{"formula": "Heusler TiCo2Sn", "sg": "Fm-3m", "xc": "PBEsol", "a-axis length [Å]": 6.004, "expt.": "a = 6.076 Å (diffraction)"}
{"formula": "rhombohedral Hg7Se3Te4", "sg": "R3m", "xc": "r²SCAN", "a-axis length [Å]": 4.535, "lattice constant c [Å]": 77.63, "ρ_calc [g cm⁻³]": 7.753, "⟨d_NN⟩ [Å]": 2.745}